Simulation summary

| compound | symmetry | system | method | remark | result | lab value |
|---|---|---|---|---|---|---|
| wurtzite AlN | P63mc | Be on Al's site next to a vacancy of N | PBE0 | - | complex binding energy (Be_Al^× + V_N^•• -> (Be_Al–V_N)^••, energy released on pairing) 2.84 eV; complex binding energy (Be_Al^× + V_N^• -> (Be_Al–V_N)^•, energy released on pairing) 2.19 eV; complex binding energy (Be_Al′ + V_N^• -> (Be_Al–V_N)^×, energy released on pairing) 1.46 eV; complex binding energy (Be_Al′ + V_N^× -> (Be_Al–V_N)′, energy released on pairing) 0.60 eV | - |
| monoclinic Sc2Ir2Zn | C2/c | - | DFT (r2SCAN) | - | interband imaginary permittivity ε″ at 3 eV 17; interband imaginary permittivity ε″ at 5 eV 9.0 | - |
| rhombohedral BaCaZr2O6 | R3 | - | hybrid DFT (HSE06) | - | calculated band-gap energy 5.42 eV | - |
| triclinic PdSn(BO3)2 | P-1 | - | DFT (r2SCAN) | - | elastic constant C24 -18.3 GPa; elastic constant C25 8.0 GPa; elastic constant C26 14.0 GPa; elastic constant C34 -31.5 GPa; elastic constant C35 12.6 GPa; elastic constant C36 7.4 GPa | - |
| rhombohedral scandium oxide (Sc2O3) | R-3c | (01-12) facet, terminated by O over Sc, from the bulk band edges | hybrid DFT (HSE06) | - | surface ionization potential 6.66 eV | - |
| tetragonal AuCd | P4/mmm | - | TM | - | near-Fermi-level density of states (DOS, window half-width ≈ 0.2 eV) 0.246 states/eV per atom; Fermi velocity averaged over the Fermi surface 15.18 10⁵ m/s | - |
| orthorhombic Sc2TiO5 | Pnma | - | DFT (r2SCAN) | without LO-TO splitting | maximum zone-center phonon frequency (no LO-TO splitting) 801 cm-1 | - |
| CsK2As | Fm-3m | - | hybrid DFT (HSE06) | - | calculated band-gap energy 1.56 eV | - |
| amorphous 55TiO2·45ZrO2 | - | - | r2SCAN with HSE06's shift | a learned potential made the glass | calculated Tauc band gap 4.238 eV; real part of the refractive index at 633 nm 2.309 | - |
| Ti2Pd2GaBi | I-42d | - | r2SCAN shifted to the HSE06 gap with spin–orbit coupling | - | n(E ⊥ c) at 589 nm 4.72; RI at 589 nm (along c) 4.46 | - |
| rhombohedral Y3ScAl8 | R3m | (01-12) facet, terminated by 2 Y over 2 Al and, on the other side, terminated by 6 Al over YSc | DFT (r2SCAN) | - | γ_avg 1.40 J m⁻²; tensile surface stress averaged over both faces and all in-plane directions 1.6 N/m | - |
| 413 MAX phase AlTi4N3(0001)/trigonal Ge2Sb2Te5(0001) interface | - | - | r2SCAN+rVV10 with HSE06 band edges | this method failed a lab check: a barrier's change between two metals on one substrate | n-type barrier height -0.148 eV; p-type barrier height 0.481 eV | - |
| orthorhombic Sr3BiAs | Pmmn | 300 K | r2SCAN+rVV10 | - | phonon thermal conductivity (κ_ph) 0.62 W/m·K; κ_lat without phonon-isotope scattering 0.62 W/m·K; lattice thermal conductivity at a grain size of 100 nm 0.56 W/m·K; thermal diffusivity due to phonons 0.55 mm²/s; isochoric heat capacity Cv 1.13 MJ/(m³ K); heat-capacity-weighted phonon–phonon linewidth in per cent of frequency 6.7 | - |
| orthorhombic NbIrSi | Pnma | free carriers (electrons) | HSE06 with spin–orbit coupling | - | largest ratio of power factor to scattering time at 300 K 0.31 ×10¹⁰ W/(m K² s); largest ratio of power factor to scattering time at 600 K 0.54 ×10¹⁰ W/(m K² s); largest ratio of power factor to scattering time at 900 K 0.67 ×10¹⁰ W/(m K² s) | - |
| PtCdBi | F-43m | - | DFT (r2SCAN) | - | compression modulus 97 GPa | - |
| monoclinic AgGeF5 | C2/c | - | DFT (r2SCAN) | - | number of electrons in occupied 4d states per Ag atom 10; centre of gravity of the occupied Ag 4d states with respect to the top of the valence band -0.47 eV; number of electrons in occupied 4s states per Ge atom 0.5; centre of gravity of the occupied Ge 4s states with respect to the top of the valence band -9.35 eV; number of electrons in occupied 4p states per Ge atom 0.7; centre of gravity of the occupied Ge 4p states with respect to the top of the valence band -6.41 eV | - |
| orthorhombic Sr2Pt3Ga5 | Ibam | - | DFT (r2SCAN) | - | DOS at E_F with SOC 0.35 per eV per atom | - |
| orthorhombic HfZr2Rh2PdAl3 | Amm2 | - | DFT (r2SCAN) | - | Bader partial charge averaged over Hf sites 1.62 e; Bader partial charge averaged over Zr sites 1.59 e; Bader partial charge averaged over Rh sites -2.56 e; Bader partial charge averaged over Pd sites -3.01 e; Bader partial charge averaged over Al sites 1.11 e | - |
| orthorhombic PtSiS | Pca2_1 | (1 0 0) facet, 5.8 Å thick film | hybrid DFT (HSE06) | - | CBM depth below vacuum 4.04 eV | - |
| tetragonal Sr2Sc2Si2O | I4/mmm | - | hybrid DFT (HSE06) | - | calculated band-gap energy 0.00 eV | - |
| MgHgSeS | R3m | - | r2SCAN+rVV10 shifted to the HSE06 gap | - | calculated energy difference ΔE (absorption onset minus band gap) 0.03 eV; E_onset (direct absorption, α = 10/μm) 2.53 eV; α at 589 nm (direct transitions only) 6.6 per μm; ideal PCE at 0.5 μm absorber thickness (direct transitions only) 31.6 % | - |
| tetragonal Ca2Zn7In | P-4m2 | - | DFT (r2SCAN) | - | Bader volume averaged over Ca sites 14.8 Å3; Bader volume averaged over Zn sites 20.1 Å3; Bader volume averaged over In sites 24.6 Å3 | - |
| HfPdCu4 | F-43m | - | DFT (r2SCAN) | - | DOS at E_F with SOC 0.36 per eV per atom | - |
| Ag2Te | P-3m1 | - | r2SCAN+rVV10 | - | atomic volume 23.5 Å3/atom | Ag2Te (P21/c): volume = 22.58 Å³/atom (295 K, diffraction) |